Computed values

HSE predicts that tetragonal Ba1 Ir2 Si2 (I4/mmm) (remark: doubtful: it includes the strain energy of another functional's geometry) has an E_f of -0.9 eV/atom.

r²SCAN predicts that orthorhombic Al3 Pr2 Pt4 (Cmce) has an E_f of -1.2 eV/atom.

r2SCAN+U predicts that orthorhombic Ce7 Cu2 O16 (Fddd) has an E_f of -3.3 eV/atom.

r²SCAN predicts that Hf5Zr2N2 (C2/m) has an E_f of -0.8 eV/atom.

r²SCAN predicts that Pt5ZnAl2 (Cmmm) has an E_f of -0.8 eV/atom.

HSE gives zinc-blende CaO an E_f of -2.8 eV/atom. Experiment gives CaO (cubic, Fm-3m) a formation enthalpy of -635.1 kJ/mol (298 K).

r²SCAN predicts that tetragonal Al1 Ge2 Zr1 (P4/mmm) has an E_f of -0.3 eV/atom.

HSE predicts that orthorhombic Ca2 In1 (Cmc2_1) (remark: doubtful: it includes the strain energy of another functional's geometry) has an E_f of -0.3 eV/atom.

r²SCAN predicts that La9ScIn2 (P4/mmm) has an E_f of -0.2 eV/atom.

r²SCAN gives hexagonal Li3P an E_f of -0.8 eV/atom.

r²SCAN gives tetragonal Mg3 Pd4 Ti1 (P4/mmm) an E_f of -0.7 eV/atom.

GGA-PBEsol predicts that rhombohedral C11 Cd8 V16 (R-3m) has an E_f of -0.4 eV/atom.

r²SCAN gives triclinic In3 Mg2 Sn2 (P-1) an E_f of 0.0 eV/atom.

r2SCAN+D3(BJ) gives Ti2SiPTe2 (P-4m2) an E_f of -0.8 eV/atom.

MACE-MPA-0 (machine-learned potential) gives NbWMn2 (P4/mmm) (P4/mmm order with 67% unlike pairs) an E_f of -0.1 eV/atom.

r²SCAN gives Zr5N4 (P-3m1) an E_f of -1.7 eV/atom.

HSE predicts that orthorhombic Cu2 Ni1 Sn1 (Amm2) has an E_f of -0.1 eV/atom. Experiment gives Cu2 Ni1 Sn1 (alloy, Fm-3m) a formation enthalpy of -56.39 kJ/mol (298 K, tin solution drop calorimetry).

r²SCAN gives tetragonal Au1 Cu1 In2 Pt4 (P4/mmm) (1 + 1 superlattice) an E_f of -0.4 eV/atom.

PET-OMAD-S (machine-learned potential) predicts that LaAu4 (I4/mmm) has an E_f of -0.5 eV/atom.

r2SCAN+rVV10 gives tetragonal Bi2 Ca1 Cd1 Cs2 (P-4m2) an E_f of -0.7 eV/atom.

r²SCAN predicts that monoclinic Co2 La2 Y3 (C2/m) has an E_f of 0.0 eV/atom.

r2SCAN+D3 predicts that Cs5P5Se12 (P-4) has an E_f of -0.7 eV/atom.

AM05 predicts that Pt3Rh (P63/mmc) (remark: doubtful: it includes the strain energy of another functional's geometry) has an E_f of 0.1 eV/atom.

r²SCAN predicts that tetragonal Al1 Ge1 Sm1 (I4_1md) has an E_f of -0.8 eV/atom.

HSE predicts that cotunnite-type CaH2 (Pnma) has an E_f of -0.6 eV/atom. Experimentally, it has a formation enthalpy of -186.2 kJ/mol (298 K).

r2SCANh predicts that triclinic Ag15 Al16 Br1 S8 Se24 (P1) has an E_f of -0.8 eV/atom.

r2SCAN+U gives monoclinic Mo1 O5 Ta1 (C2/m) an E_f of -2.5 eV/atom.